{"formula": "M-type LuTaO4", "xc": "HSE06", "calculated E_gap [eV]": 5.75}
{"formula": "Y3N", "sg": "R-3", "xc": "r²SCAN", "calculated E_gap [eV]": 0.00}
{"formula": "RhAl5", "sg": "P4/mmm", "xc": "HSE06", "calculated E_gap [eV]": 0.00}
{"formula": "K2AlF5", "sg": "P4/mmm", "xc": "DD-RSH-CAM", "calculated E_gap [eV]": 13.73}
{"formula": "CaTe", "sg": "Pm-3m", "case": "at 1.5 GPa", "xc": "GW (G₀W₀@HSE06)", "calculated E_gap [eV]": 0.84, "lab value": "CaTe (Fm-3m) at ambient pressure: optical gap = 4.1 eV"}
{"formula": "MnFe3S4", "sg": "P-42m", "case": "on the lattice of MnFe3Se4", "xc": "HSE06", "remark": "doubtful", "calculated E_gap [eV]": 2.45}
{"formula": "CsScTe2", "sg": "R-3m", "xc": "HSE06", "calculated E_gap [eV]": 1.53}
{"formula": "Li10N3Br", "sg": "P-6m2", "xc": "PBEsol", "calculated E_gap [eV]": 1.43}
{"formula": "Mg4Pt2InAl", "sg": "P-6m2", "case": "(11-20) surface, 9.0 Å film", "xc": "HSEsol", "calculated E_gap [eV]": 0.00}
{"formula": "BaCaSnAs2", "sg": "Cmc2_1", "xc": "PBEsol", "calculated E_gap [eV]": 0.39}
{"formula": "SnO", "sg": "P2_13", "xc": "SCAN", "calculated E_gap [eV]": 2.41, "lab value": "SnO (P4/nmm): band gap = 0.7 eV"}
{"formula": "BCT-ZnO", "xc": "HSE06", "calculated E_gap [eV]": 2.50, "lab value": "ZnO (phase not stated): band gap = 3.35 eV (bulk, listed as optical band gap)"}
{"formula": "BaLaS2H", "sg": "P4/nmm", "case": "on the lattice of BaLaS2F", "xc": "PBEsol+D3(BJ)", "remark": "doubtful: the gap is so narrow that the bands may be crossed or inverted", "calculated E_gap [eV]": 0.12}
{"formula": "Pd9In2Sn", "sg": "P4/mmm", "xc": "r²SCAN", "calculated E_gap [eV]": 0.00}
{"formula": "VMnRuRh", "sg": "F-43m", "xc": "r²SCAN", "calculated E_gap [eV]": 0.00}
{"formula": "Rb4Br3I", "sg": "Cmmm", "xc": "DD-PBE0", "calculated E_gap [eV]": 6.75}
{"formula": "TlTbMgBr6", "sg": "P-31c", "xc": "r2SCAN+rVV10", "remark": "4f levels left out", "calculated E_gap [eV]": 3.94}
{"formula": "CaPbMo2O8", "sg": "P-3m1", "xc": "HSE06", "calculated E_gap [eV]": 4.73}
{"formula": "Sb2GaPAs2", "sg": "Imm2", "xc": "LDA", "calculated E_gap [eV]": 0.00}
{"formula": "β-SbBr3", "xc": "r2SCAN+rVV10", "calculated E_gap [eV]": 3.26}
{"formula": "Mg2Cd2AsSe2I", "sg": "P1", "xc": "rVV10", "calculated E_gap [eV]": 1.04}
{"formula": "Cu2O", "sg": "P4_2/mnm", "xc": "WC", "calculated E_gap [eV]": 0.00, "lab value": "Cu2O (Pn-3m): band gap = 2.1 eV (298 K)"}
{"formula": "C16H16S2", "sg": "P2_1/c", "xc": "HSE06", "calculated E_gap [eV]": 3.31}
{"formula": "InAlS3", "sg": "R3m", "xc": "HSE06+D3(BJ)", "calculated E_gap [eV]": 2.84}
{"formula": "Ca2C3", "sg": "Pa-3", "xc": "HSE06", "calculated E_gap [eV]": 2.98}
{"formula": "CdPbAs2", "sg": "P-4m2", "xc": "HSE06", "calculated E_gap [eV]": 0.00}
{"formula": "Cs5K3S2Se2", "sg": "Cm", "xc": "DD-RSH-CAM", "calculated E_gap [eV]": 4.00}
{"formula": "InCr5Se8", "sg": "Cm", "xc": "HSE06", "calculated E_gap [eV]": 0.90}
{"formula": "Zr5Ge4", "sg": "Pnma", "xc": "r²SCAN", "calculated E_gap [eV]": 0.00}
{"formula": "NbO2", "sg": "I4_1/amd", "xc": "r²SCAN", "calculated E_gap [eV]": 0.00, "lab value": "NbO2 (I41/a): band gap = 0.88 eV"}
{"formula": "Yb3AsN", "sg": "Pm-3m", "xc": "r²SCAN", "calculated E_gap [eV]": 0.00}
{"formula": "K2ZrSb2Se6", "sg": "C2/m", "xc": "HSE06", "calculated E_gap [eV]": 1.71}